Calculated properties

- trigonal Ti2VS3Se3 (P3m1): TASK net magnetization 0.1 μ_B/atom
- orthorhombic Zn3AgBa (Fmm2): r2SCAN mean Bader atomic volume of barium 26.9 Å^3, mean Bader atomic volume of silver 25.8 Å^3, mean Bader atomic volume of zinc 20.0 Å^3
- tetragonal SnIn2CuBa (I4mm): r2SCAN electrical resistivity at 300 K 22 μΩ cm
- C2H6TeI2 (C2/c): r2SCAN+rVV10 ΔE_hull 57 meV/atom, E_coh 3.32 eV atom⁻¹, ρ 3.42 g/cm³, E_form (SOC) -0.144 eV atom⁻¹
- rhombohedral BaNiF6 (barium hexafluoronickelate(IV)) (R-3m): r2SCAN-L atomic volume 13 Å³/atom
- BiCuS2 (Pnma), electrons: HSE06 with spin–orbit coupling Seebeck coefficient (1e+18 cm⁻³ doping, 300 K) -532 uV/K, Seebeck coefficient (1e+19 cm⁻³ doping, 300 K) -339 uV/K, Seebeck coefficient (1e+20 cm⁻³ doping, 300 K) -184 uV/K, Seebeck coefficient (1e+21 cm⁻³ doping, 300 K) -86 uV/K
- rhombohedral Ba7HfB6O18 (R-3): r2SCAN ab-plane effective electron mass 0.79 m_e, conduction-band effective mass along c 0.74 m_e
- hexagonal CrBa3N3 (P63/m), (10-11) surface, top layer Ba, then Ba and N: r2SCAN surface energy σ 0.6 J/m2
- zinc-blende ZnPo, neutral Zn monovacancy, 32-atom supercell, Po-rich conditions: HSE06 (remark: doubtful: it includes the strain energy of another functional's geometry) formation enthalpy 1.5 eV
- orthorhombic Sc5Sb4S (Immm), uniaxial strain ∥ [010]: -2.4%: PET-MAD-S 1.6 (machine-learned potential) E_strain 7.164 meV/atom, uniaxial normal stress (compression negative) -4.131 GPa
- monoclinic RuBa2TlO6 (C2/m): r2SCAN Tl 6s orbital occupancy per atom 0.7, DOS-weighted average of E − E_VBM over occupied Tl 6s states -6.61 eV, Tl 6p orbital occupancy per atom 0.7, DOS-weighted average of E − E_VBM over occupied Tl 6p states -4.10 eV, Ba 5p orbital occupancy per atom 5.9, DOS-weighted average of E − E_VBM over occupied Ba 5p states -10.97 eV
- orthorhombic BiTaO4 (bismuth orthotantalate) (Cmc21): vdW-DF calculated Eg^dir 3.057 eV; vs experiment: BiTaO4 (P-1): band gap = 2.77 eV (powder, UV-visible diffuse reflectance)
- tetragonal GaPt4Y2Ge3 (P-4m2): r2SCAN mean net atomic charge of Y from Bader analysis 1.83 e, mean net atomic charge of Pt from Bader analysis -1.25 e, mean net atomic charge of Ga from Bader analysis 0.52 e, mean net atomic charge of Ge from Bader analysis 0.28 e
- orthorhombic Pt2PdP (Cmcm): r2SCAN unscreened Drude ħω_p 4.79 eV, minimum unscreened plasma energy over polarizations 3.97 eV, position of the lowest plasmon resonance 20.37 eV, −Re(ε)/Im(ε) at a wavelength of 633 nm 0.05, fraction of incident sunlight absorbed by an opaque specimen 43 %, luminous transmittance of a 10 nm thick film 23 %
- cubic Ga12MnY4 (Im-3m): r2SCAN spectral width of the hyperbolic region 0.00 eV, CIELAB chroma 1, L* colour parameter 82, CIELAB red–green component 0.00, b* component in CIE L*a*b* color space -1, smallest principal value of ħω_p 3.97 eV
- triclinic ordered AmSe1.75S0.25 (P1): r2SCAN Fermi-level DOS projected onto Am 6d orbitals (per eV per Am atom) 0.13, Fermi-level DOS projected onto Am 5f orbitals (per eV per Am atom) 1.96, Fermi-level DOS projected onto Se 4p orbitals (per eV per Se atom) 0.38, Fermi-level DOS projected onto S 3p orbitals (per eV per S atom) 0.36